Formula, Space group, Functional, Remark, Result, measured
sodium aluminum chromium sulfide Na3AlCr2S6, C2/m, HSE06, -, theoretical min. direct gap 2.82 eV, -
CaBa2SeO6, Fm-3m, HSE06, -, theoretical min. direct gap 4.26 eV; theoretical Eg^SOC 4.26 eV, -
NaNpO6As, P-1, HSE06, -, theoretical min. direct gap 3.72 eV, -
rubidium thallium iodide RbTl4I5, Immm, HSE06, -, theoretical min. direct gap 3.02 eV; theoretical Eg^SOC 2.58 eV; theoretical lowest direct bandgap including spin-orbit interaction 2.58 eV, -
potassium cadmium fluoride K2CdF4, Pbam, HSE06, -, theoretical min. direct gap 6.37 eV; theoretical Eg^SOC 6.21 eV, -
orthorhombic ZnSiN2, Pna21, HSE06, -, theoretical min. direct gap 5.16 eV; ρ 4.90 g/cc; energy above the convex hull of competing phases -184 meV atom⁻¹, -
RhAs2O6, C2/m, HSE06, -, theoretical min. direct gap 2.64 eV, -
lithium tantalum oxide Li3TaO4, I4/mmm, HSE06, -, theoretical min. direct gap 3.22 eV; theoretical Eg^SOC 3.07 eV; theoretical lowest direct bandgap including spin-orbit interaction 3.19 eV, "Li3TaO4 (alloy, Fm-3m): smallest direct gap = 4.95 eV (diffuse reflectance), band gap = 4.65 eV"
potassium neodymium copper sulfide KNd2CuS4, Cmcm, HSE06, 4f levels left out, theoretical min. direct gap 1.98 eV; theoretical Eg^SOC 1.86 eV, -
Ba2SrHf2O7, I4/mmm, HSE06, -, theoretical min. direct gap 5.32 eV; theoretical Eg^SOC 5.17 eV; theoretical lowest direct bandgap including spin-orbit interaction 5.27 eV, -
lithium cadmium vanadium fluoride LiCdVF6, P-31c, HSE06, -, theoretical min. direct gap 3.70 eV; ρ 4.26 g/cc; energy above the convex hull of competing phases -12 meV atom⁻¹, -
C7H6N2S3, P21/c, HSE06, -, theoretical min. direct gap 2.40 eV; theoretical Eg^SOC 2.24 eV, -
AgMgS2O8, P21/c, HSE06, -, theoretical min. direct gap 2.25 eV, -
potassium beryllium telluride K2BeTe2, Ibam, HSE06, -, theoretical min. direct gap 3.42 eV; theoretical Eg^SOC 3.12 eV; theoretical lowest direct bandgap including spin-orbit interaction 3.33 eV, -
calcium-ferrite-type Ga2CaO4, Pnma, HSE06, -, theoretical min. direct gap 5.19 eV; ρ 5.63 g/cc; energy above the convex hull of competing phases 43 meV atom⁻¹, -
thallium strontium protactinium telluride Tl3Sr2PaTe6, C2/m, HSE06, -, theoretical min. direct gap 1.66 eV; theoretical Eg^SOC 1.39 eV; theoretical lowest direct bandgap including spin-orbit interaction 1.56 eV, -
MnN2Br2, C2/m, HSE06, -, theoretical min. direct gap 4.70 eV, -
BeAg2GeSe4, I-4, HSE06, -, theoretical min. direct gap 1.69 eV; theoretical Eg^SOC 1.64 eV, -
Ca3Co2O7, Cmc21, r2SCANh, -, theoretical min. direct gap 1.65 eV; ρ 4.53 g/cc; energy above the convex hull of competing phases 64 meV atom⁻¹, -
FeCuI2Br2, P1, HSE06, -, theoretical min. direct gap 1.94 eV; theoretical Eg^SOC 1.78 eV, -
Fr3Cm(PO4)2, P-3m1, HSE06, -, theoretical min. direct gap 5.78 eV; theoretical Eg^SOC 5.09 eV, -
Na2SeI6, Fddd, HSE06, -, theoretical min. direct gap 2.07 eV; theoretical Eg^SOC 1.88 eV, -
potassium actinium sulfide KAcS2, R-3m, HSE06, -, theoretical min. direct gap 3.92 eV; theoretical Eg^SOC 3.69 eV; theoretical lowest direct bandgap including spin-orbit interaction 3.79 eV, -
thallium cerium magnesium chloride TlCeMgCl6, P-31c, HSE06, -, theoretical min. direct gap 4.84 eV, -
ZrBe2Sr4Si3O14, Cm, r2SCAN, -, theoretical min. direct gap 5.17 eV, -
Be19SiN10S2, P63/mmc, r2SCAN, -, theoretical min. direct gap 2.88 eV, -
thallium manganese chromium oxide TlMnCrO6, C2, HSE06, -, theoretical min. direct gap 1.32 eV; theoretical Eg^SOC 1.26 eV, -
marcasite-type OsSb2, -, LDA, -, theoretical min. direct gap 0.77 eV, -
Mg2Si2C2O3, P-3m1, HSE06, -, theoretical min. direct gap 3.19 eV, -
InNbF6, R-3m, HSE06, -, theoretical min. direct gap 3.87 eV; theoretical Eg^SOC 3.84 eV, -
LiBa2AlO4, P21/m, HSE06, -, theoretical min. direct gap 5.31 eV; theoretical Eg^SOC 5.20 eV, -
Cs3RbMn2Cl8, P-3m1, HSE06, -, theoretical min. direct gap 5.31 eV, -